At the DFT (LDA) level, Ag2BeS4Si (I-42m, No. 121) shows a volume of 18 Å^3/atom.
At the DFT-r2SCAN level, AuCa2Sn (Fm-3m, No. 225) shows a volume of 26 Å^3/atom.
According to DFT-r2SCAN, O6Rb5Tc2 (C2/c, No. 15) has a volume of 21 Å^3/atom.
At the DFT-r2SCAN level, a random alloy of ScSe0.233As0.767 (Fm-3m) shows a volume of 20 Å^3/atom.
According to DFT-HSE06, GaIn4P5 (I-4m2, No. 119) has a volume of 25 Å^3/atom.
At the DFT-r2SCAN level, In2N6Sc3Y (P2/m, No. 10) shows a volume of 12 Å^3/atom.
According to DFT-r2SCAN, As2BaLaPd2 (P-3m1, No. 164) has a volume of 24 Å^3/atom.
At the DFT-PBEsol level, CaGaNbOs (F-43m, No. 216) shows a volume of 17 Å^3/atom.
At the r2SCAN+rVV10 level, Ba4PbTeBr2 (P2/m) shows a volume of 41 Å^3/atom.
According to r2SCAN+rVV10, Ga3S4 (P-1, No. 2) has a volume of 22 Å^3/atom.
At the DFT-PBEsol level, AlMo8NiTi2 (P-1, No. 2) shows a volume of 15 Å^3/atom.
According to DFT-r2SCAN, MgSe2Y (R3m, No. 160) has a volume of 23 Å^3/atom.
At the PET-OMat-S (machine-learned potential) level, Ag2Br2HgI2 (P1, No. 1) shows a volume of 37 Å^3/atom.
According to DFT-r2SCAN, Al2GeO4 (Ama2) has a volume of 14 Å^3/atom.
At the DFT-r2SCAN level, BaFNb4O5 (P4/mmm, No. 123) shows a volume of 13 Å^3/atom.
At the DFT-r2SCAN level, YPt2B2C (I4/mmm) (+1% uniaxial strain along [001]) shows a volume of 13 Å^3/atom.
At the r2SCAN+SOC level, BaRb2Sn2Te4 (C2/m, No. 12) shows a volume of 41 Å^3/atom.
At the DFT-r2SCAN level, GaInMg6 (P4/mmm, No. 123) shows a volume of 21 Å^3/atom.
According to GFN1-xTB (tight binding), rock-salt InP (+0.8% uniaxial strain along [110]) has a volume of 20 Å^3/atom. In the lab, unstrained InP (F-43m) shows a volume of 25.27 Å³/atom (diffraction).
According to r2SCAN+U, Ce5C2Cl9 (P-1) has a volume of 24 Å^3/atom. Experimentally, it has a volume of 23.93 Å³/atom (diffraction).
At the DFT-r2SCAN level, CoFeGaV (F-43m, No. 216) (remark: doubtful) shows a volume of 12 Å^3/atom.
At the BEEF-vdW level, Ga2PSb (R3m) (+2.4% uniaxial strain along [0001]) shows a volume of 26 Å^3/atom.
According to r2SCAN+rVV10, ErY2In3Te6 (C2/m) has a volume of 33 Å^3/atom.
At the r2SCAN+rVV10 level, RuHCl6 (C2/m) shows a volume of 22 Å^3/atom.